Q: What does r2SCAN+D3(BJ) give for tetragonal Ge1 K2 Mg1 Se4 [No. 121]?
A: The electron effective mass is 0.58 m_0.

Q: What does r2SCAN give for cubic Al1 Zn3 [No. 221]?
A: The calculated density is 6.235 g/cc, the mean nearest-neighbour (NN) spacing is 2.759 Å, the cell parameter a is 3.902 Å and the mean distance between the Zn site and its first-shell neighbors is 2.819 Å.

Q: What does HSE06 give for triclinic Ca2 Cr1 N3 [No. 2]?
A: The calculated minimum direct band gap is 2.14 eV and the calculated band gap with SOC is 2.04 eV.

Task: estimate the r2SCAN+U result for cubic Co4 Cu3 Mg1 O12 [No. 204].
Answer: DOS(E$_F$) 0.35 per eV per atom

Q: What does r2SCAN+U give for CoTiNb2O8 [C2]?
A: The cell volume per atom is 11.2 Å^3/atom.

Task: estimate the an estimate of Ce³⁺'s light (PBEsol ΔSCF and a learned potential's force constants, scaled to measurement) result for monoclinic Gd1 I6 Na3 [No. 5].
Answer: estimated Ce³⁺ 5d→4f emission energy 3.19 eV

Q: What does r2SCAN give for tetragonal Mn1 P1 Pd4 Pt1 [No. 123]?
A: The DOS(E$_F$) is 0.26 per eV per atom.

Task: estimate the HSE06 result for the $\mathrm{Si_{In}}$–$\mathrm{v_{In}}$ complex in ZB InP (remark: Si_In–v_In can rearrange into a lower defect; v_In can rearrange into a lower defect).
Answer: binding energy E$_b$ (energy released on pairing) for Fermi level in the middle of the gap 0.73 eV and binding energy E$_b$ (energy released on pairing) for Fermi level at the conduction band minimum 0.94 eV

Q: What does r2SCAN+rVV10 give for amorphous hafnium aluminum oxynitride (Hf$_{0.9}$Al$_{0.1}$O$_{0.876}$N$_{0.716}$) (remark: a learned potential made the glass)?
A: The mass density (ρ) is 9.44 g/cc.

Task: estimate the r2SCAN result for tetragonal Li1 Na1 S1 [No. 129].
Answer: F$_{vib}$(50 K) 44 meV per atom, F$_{vib}$(100 K) 42 meV per atom, F$_{vib}$(200 K) 30 meV per atom, F$_{vib}$(298 K) 7 meV per atom, F$_{vib}$(600 K) -101 meV per atom and F$_{vib}$(1000 K) -303 meV per atom

Task: estimate the r2SCAN with spin–orbit coupling result for holes in In4AsP3 [Amm2] (remark: The undoped crystal's own electrons and holes change the coefficient by 10 μV/K or more up to 10¹⁸ per cm³ at 900 K, and the second set's often at heavier doping and lower temperature too. Those values hang on the gap, and on giving electrons and holes the same relaxation time. r2SCAN usually makes a gap too narrow. HSE06 gives these bands a gap of 1.06 eV).
Answer: S at carrier concentration 1e+18 cm⁻³ and T = 300 K 461 μV K⁻¹, S at carrier concentration 1e+19 cm⁻³ and T = 300 K 273 μV K⁻¹, S at carrier concentration 1e+20 cm⁻³ and T = 300 K 128 μV K⁻¹ and S at carrier concentration 1e+21 cm⁻³ and T = 300 K 45 μV K⁻¹

Task: estimate the r2SCAN result for tetragonal Li1 Nd5 S8 [No. 82].
Answer: electron density-of-states effective mass 0.63 m_0, effective density of states at the conduction band edge at 300 K 1.2e+19 per cm³, energy separation to the next conduction band 0.18 eV, effective mass of a hole (m*$_h$) 1.1 m_0, m$_{dh}$* 3.7 m_0 and effective density of states for holes at T = 300 K 1.8e+20 per cm³